Computed values

formula & space group & system & theory & remark & result & experimental value \\
\hline
Hg1 I2 In1 Rb1 & C2/m & - & r2SCAN+rVV10 & - & E$_{hull}$ 67 meV/atom; E$_{coh}$ 2.25 eV/atom; density ρ 5.40 g/cc; spin-orbit-corrected formation energy per atom -0.805 eV/atom & - \\
Ge1 Mn1 O6 Sn1 & P4$_{2}$nm & - & r2SCAN+U & - & E$_{hull}$ 42 meV/atom; density ρ 6.19 g/cc; spin-orbit-corrected formation energy per atom -1.866 eV/atom & - \\
Ni7 Rh1 & Fm$\bar{3}$m & - & r2SCAN meta-GGA & - & Re ε$_{r}$ at 633 nm wavelength -14; imaginary permittivity ε″ at 633 nm 27 & - \\
B1 MgO(100)/half-Heusler YNiSb(100) interface & - & - & r2SCAN+rVV10 & - & W$_{sep}$ 0.804 J/m2; shortest nearest-neighbor distance across the interface 1.99 Å; dipole potential step across the interface -1.38 eV & - \\
HfCrB2 & Amm2 & - & r2SCAN meta-GGA & - & DOS(E$_{F}$) 0.072 per eV per atom & - \\
Ge3 Si1 V6 Zr2 & C2 & - & MGGAC & - & magnetic moment per atom 0.17 μB/atom & - \\
C4H4Li2O6 & P21/c & - & r2SCAN+rVV10 & - & occupation n_1s per H atom 0.5; occupied H 1s band center relative to the valence band maximum -5.85 eV; occupation n_2p per C atom 2.2; occupied C 2p band center relative to the valence band maximum -5.81 eV; occupation n_2p per O atom 4.8; occupied O 2p band center relative to the valence band maximum -3.44 eV & - \\
Bi1 Cl6 Na2 Tl1 & R3 & - & r2SCAN+rVV10 & - & average electron effective mass 3.10 m_e & - \\
Br3 F1 & Cmc2$_{1}$ & at 4 GPa & rVV10 & - & min. optical phonon freq. at Γ (imag. as negative) 12.61 1/cm & - \\
MgCuSn & P63mc & - & r2SCAN meta-GGA & - & occupation n_3d per Cu atom 9.8; occupied Cu 3d band center relative to the Fermi level -3.26 eV; occupation n_5s per Sn atom 1.7; occupied Sn 5s band center relative to the Fermi level -7.45 eV; occupation n_5p per Sn atom 3.7; occupied Sn 5p band center relative to the Fermi level -2.66 eV & - \\
NiPS3 & C2/m & - & AM05 & it relaxed far from the starting structure & calculated band-gap energy 0.51 eV & optical gap 1.8 eV (roughly, the onset of absorption above weak d–d peaks, between 10 and 400 K, by spectroscopic ellipsometry, on a single crystal) \\
Pt-ended PtCoO$_{2}$(0001) covered by Co(0001) & - & - & r2SCAN+rVV10 & - & W$_{sep}$ 5.79 J/m2; work of adhesion W$_{ad}$ (at most 2γ_metal) 5.10 J/m2; contact angle 0 degrees; interface distance d$_{int}$ 2.17 Å & - \\
K3PbIrO6 & R-3c & - & r2SCAN meta-GGA & - & occupation n_3p per K atom 6.0; occupied K 3p band center relative to the valence band maximum -12.60 eV; occupation n_6s per Pb atom 1.3; occupied Pb 6s band center relative to the valence band maximum -6.94 eV; occupation n_6p per Pb atom 0.9; occupied Pb 6p band center relative to the valence band maximum -3.58 eV & - \\
Mg0.1875Zn0.8125O/Mg0.125Zn0.875O on ZnO(0001) & - & - & HSE06 + SOC & - & electron barrier from the first layer into the second layer -0.0850 eV; calculated band gap of the first layer 2.86 eV; calculated band gap of the second layer 2.74 eV & - \\
Cr3 Nb6 O11 & P$\bar{3}$m1 & - & r2SCAN+U & - & magnetisation μ$_{0M}$ 0.22 T; Fermi-level spin polarization 49 % & - \\
Al3 Co1 Fe1 & Cmmm & - & r2SCAN meta-GGA & - & mean atomic volume 12.1 Å³/atom & - \\
Co2Si-type Ni$_{2}$Ge(001)/tetragonal InGaSb$_{2}$(112) [zincblende (110)] interface & - & - & r2SCAN+rVV10 & this method failed a lab check: work of separation & W$_{sep}$ 2.27 J/m2 & - \\
La1 O4 P1 & Cmcm & at 300 K & r2SCAN meta-GGA & - & a-axis phonon thermal conductivity κ$_{ph}$ 7.0 W/mK; b-direction phonon thermal conductivity k$_{ph}$ 8.0 W/mK; κ$_{lat}$ (c axis) 7.3 W/mK & La1 O4 P1 (P21/c): thermal conductivity 3.61 W/(m K) (polycrystal, 298 K, from thermal diffusivity) \\
Cd1 Pb5 Se6 & C2/m & - & GGA-PBEsol & - & K$_{0}$ 55 GPa & - \\
Ge1 Rh1 Y1 & Cmcm & - & r2SCAN meta-GGA & - & absolute value of the nuclear quadrupole coupling constant of germanium 21.1 MHz; max. NQR freq. (Ge) 3.38 MHz & - \\
Sr8Si11 & Imm2 & - & r2SCAN meta-GGA & - & mean atoms-in-molecules (AIM) basin volume for Sr 20.6 Å3; mean atoms-in-molecules (AIM) basin volume for Si 29.5 Å3 & - \\
KAg2MoBr8 & P-1 & - & r2SCAN+U+rVV10 & - & electric field gradient (EFG) V$_{zz}$ at molybdenum nuclei 5.72 ×10²¹ V/m²; Mo-site field-gradient asymmetry parameter 0.38; absolute value of the nuclear quadrupole coupling constant of molybdenum 3.04 MHz; max. NQR freq. (Mo) 0.888 MHz & - \\
Mg1 Nb2 O4 & Pbcm & - & HSE06 hybrid DFT & - & calculated minimum direct band gap 2.33 eV; bandgap calculated with spin–orbit coupling (SOC) 2.00 eV & - \\
Ir1 Rh2 Zn1 & P4/mmm & - & r2SCAN meta-GGA & - & occupation n_4d per Rh atom 8.4; occupied Rh 4d band center relative to the Fermi level -2.93 eV; occupation n_5d per Ir atom 7.8; occupied Ir 5d band center relative to the Fermi level -3.83 eV; occupation n_3d per Zn atom 10; occupied Zn 3d band center relative to the Fermi level -7.28 eV & - \\